compound	symmetry	case	theory	mean atomic volume [A^3/atom]	experiment
orthorhombic BaMgGeS₄	Fdd2	-	r²SCAN+rVV10	25.9	-
trigonal PdPt₃Ag₂	P3̄m1	-	r2SCAN meta-GGA	15.7	-
FeB-type HfSi	-	-	vdW-DF-cx	16.8	volume = 16.97 Å³/atom (diffraction)
cubic BiPdSe	F4̄3m	-	r²SCAN+rVV10	23.2	-
orthorhombic ordered Ge₀.₄Si₀.₆	Imma	ε_biax = -2% in the (010) plane	Tersoff (force field)	20.4	-
orthorhombic Sr₃Sn₄	Immm	-	r2SCAN meta-GGA	34.4	-
monoclinic Tl₃IrF₇	Cm	-	r²SCAN+rVV10	18.6	-
Ba2LaRuO6	R-3	+1.6% uniaxial strain along [1-100]	SevenNet-l3i5 (machine-learned potential)	16.2	unstrained Ba2LaRuO6 (P-1): volume = 15.59 Å³/atom (diffraction)
V2Te	I4/mmm	-	r2SCAN meta-GGA	15.9	-
rhombohedral ordered Ga₀.₄In₀.₆N	R3m	-	MACE-MPA-0 (machine-learned potential)	14.3	-
tetragonal LaPtIn₄Ga₂	P4/mmm	-	DFT (PBEsol)	22.3	-
Cd3ZnSe3Te	Cm	at 1.5 GPa	PET-OMAD-S (machine-learned potential)	27.3	-
monoclinic Sr₃GeI₂	C2/m	-	r2SCAN meta-GGA	38.9	-
tetragonal NaAgZnSnS₄	I4̄	-	DFT (PBEsol)	23.2	-
MgZnS2	Pmn21	-	DFT (PBEsol)	21.6	-
La5Y3O12	I212121	-	r2SCAN meta-GGA	17.1	-
triclinic C₄H₁₄N₂O₁₀S₂V	P1̄	-	r²SCAN+U+rVV10	9.1	-
tetragonal TaW₄Cr₄	I4/mmm	P = 3 GPa	HSE06 hybrid DFT	14.0	-
hexagonal LaAlGe	P6̄m2	-	DFT-LDA	22.3	LaAlGe (I41md): volume = 23.23 Å³/atom (diffraction)
tetragonal LuSe₂	P4/nmm	-	vdW-DF-cx	21.4	-
beta-TeO₃	-	ε_biax = -1.2% in the (0001) plane	LAK	11.5	unstrained TeO3 (R-3c): volume = 11.35 Å³/atom (diffraction)
hexagonal CoTe	P6₃/mmc	-	DFT-LDA	16.8	-
monoclinic Zr₅Co₄Ni	C2/m	-	r2SCAN meta-GGA	16.4	-
orthorhombic Sc₅Bi₄Se	Immm	-	GAM	26.9	-